formula & symmetry & case & method & remark & result & observed \\
\hline
β-manganese tetraborate & - & (110) surface plane, top layer B, then O & r²SCAN+U & - & vertical relaxation of surface boron (negative towards the centre of the slab) -0.36 angstrom & - \\
amorphous Si77H12N11 at 2.251 g/cm³ & - & - & r²SCAN+rVV10 & a learned potential made the glass & p -0.8 GPa & - \\
C12H24Br2CaN6O7 & C2 & - & r²SCAN+rVV10 & - & shortest O–H distance 0.97 angstrom; shortest N–H distance 1.01 angstrom; shortest C–H distance 1.08 angstrom; shortest C–O distance 1.25 angstrom; shortest C–N distance 1.32 angstrom; first-neighbor distance r(C–C) 1.37 angstrom & - \\
BiCaLi & Pnma & - & r²SCAN+rVV10 & - & rms displacement of Bi along the a axis at 298 K 0.100 angstrom; rms displacement of Bi along the b axis at 298 K 0.091 angstrom; rms vibrational amplitude of bismuth in the c direction at 298 K 0.105 angstrom & - \\
Ni4ReY & F-43m & - & PET-OMat-S (machine-learned potential) & - & isotropic aggregate V_P 4.425 km s⁻¹; polycrystalline transverse sound velocity 1.844 km s⁻¹; Debye characteristic temperature from elastic data 259.6 K & - \\
SnZn2Se4 & I-4 & Sb_Sn & r²SCAN+rVV10 with HSE06 band edges & - & ZPL energy for hole capture by the 0 charge state 1.01 eV; lattice relaxation energy for hole capture by the 0 charge state 0.31 eV; average vibrational quantum for hole capture by a center of charge 0 20 meV; lower limit of the Huang-Rhys parameter for hole capture at q = 0 15.3; classical activation energy for non-radiative capture of a hole by the defect with charge 0 0.40 eV; photoluminescence peak energy for radiative recombination of a valence-band hole with the defect in charge state 0 0.70 eV & - \\
AcCsF4 & P4/mmm & +3% uniaxial strain along [001] & r²SCAN & - & unit cell dimension a 4.229 angstrom; cell length c 7.208 angstrom; theoretical density 5.616 g/cc; average distance from each atom to its closest neighbor 2.619 angstrom; shortest F–X distance (X in the first shell) 2.531 angstrom; maximum first-shell bond length around fluorine 3.060 angstrom & - \\
Tb3NS3 & Pnma & at 600 K & r²SCAN & - & median velocity of phonons carrying heat along the best-conducting direction 1.5 km s⁻¹; median lifetime of the phonons responsible for heat conduction along the easiest heat-flow direction 3.4 ps & - \\
NbCu3Te2S2 & Cmm2 & - & r²SCAN & - & effective e_33 along the optimum direction 0.19 C m⁻²; highest longitudinal piezoelectric charge constant d 3.9 pC/N; max. shear d coefficient 7.5 pC/N; hydrostatic charge coefficient d_h (absolute value) 2.1 pC/N; max. longitudinal piezo voltage constant g 56.4 mV m/N; largest squared thickness coupling factor 0.8 % & - \\
In3AsSe6 & P-1 & Se_In, site 2i at 0.35 0.64 0.64 & r²SCAN+rVV10 with HSE06 band edges & - & ZPL energy for hole capture by the 0 charge state 0.85 eV; lattice relaxation energy for hole capture by the 0 charge state 0.49 eV; average vibrational quantum for hole capture by a center of charge 0 13 meV; lower limit of the Huang-Rhys parameter for hole capture at q = 0 36.8; classical activation energy for non-radiative capture of a hole by the defect with charge 0 0.07 eV & - \\
In4N3P & P3m1 & - & r²SCAN & - & DOS within ~0.2 eV of E_F 0.077 states/eV per atom & - \\
TaSe & R-3m & - & r²SCAN+rVV10 & - & shear modulus G 28 GPa; Young modulus 72 GPa & - \\
Pb5SnO8 & P-1 & - & r²SCAN+rVV10 & - & mean atomic volume 17.7 Å3/atom & - \\
amorphous Hf82La10Y8 oxynitride with 32% N & - & - & r²SCAN with HSE06's shift & a learned potential made the glass & calculated Tauc bandgap E_g 3.67 eV; RI at 633 nm 2.307 & - \\
tetragonal double perovskite WCaSr2O6 & - & - & G₀W₀@r²SCAN & - & calculated E_g^G₀W₀ 5.12 eV & WCaSr2O6 (P21/c): band gap 3.6 eV (powder, diffuse reflectance) \\
α-strontium pyrophosphate & - & n-type carriers & r²SCAN + SOC & - & Seebeck coefficient (1e+18 cm⁻³ doping, 900 K) -553 μV K⁻¹; Seebeck coefficient (1e+19 cm⁻³ doping, 900 K) -356 μV K⁻¹; Seebeck coefficient (1e+20 cm⁻³ doping, 900 K) -171 μV K⁻¹ & - \\
PtPS4 & P-1 & - & r²SCAN+rVV10 & - & density of states at the Fermi energy 0.60 per eV per atom & - \\
Pb2Mo & I4/mcm & - & GGA-PBEsol & - & elastic constant C33 212.3 GPa; elastic constant C44 63.33 GPa; maximum zone-centre phonon frequency ω_max of the modelled cell 185.2 1/cm; ν (Hill average) 0.249; isotropic aggregate V_P 3.900 km s⁻¹; polycrystalline transverse sound velocity 2.253 km s⁻¹ & - \\
ZnS (zinc sulfide) & P3m1 & - & r²SCAN & - & root-mean-square displacement of Zn along one axis at 298 K 0.103 angstrom; root-mean-square displacement of S along one axis at 298 K 0.090 angstrom & - \\
PtSn(10-10) (P6_3/mmc) on a NdPdBi(110) (F-43m) substrate & - & - & r²SCAN+rVV10 with HSE06 band edges & this method failed a lab check: a barrier's change between two metals on one substrate; 4f levels left out & Schottky barrier height for electrons 0.34 eV; Schottky barrier height for holes -0.13 eV & - \\
Cu2ZnGe0.25Sn0.75S4 & I-42m & disordered solid solution & HSE & - & calculated band gap 1.26 eV & - \\
NaLiSe & F-43m & - & PET-OMAD-S+D3(BJ) (machine-learned potential) & - & enthalpy of formation -1.11 eV/atom & - \\
Ga4AuCa & Cmcm & - & r²SCAN & - & mean atomic volume 19.2 Å3/atom & - \\
Al4Ga3Ca & P4/mmm & - & r²SCAN & metallic, and in good metals electrons carry most of the heat & κ_e (Wiedemann–Franz, 300 K) 38 W/m·K; Pugh's ratio B/G 1.88; longitudinal speed of sound 5.46 km s⁻¹; speed of sound (transverse waves) 3.04 km s⁻¹; Debye velocity 3.39 km s⁻¹; Debye temperature 375 K; minimum lattice thermal conductivity κ_min 0.89 W/m·K & - \\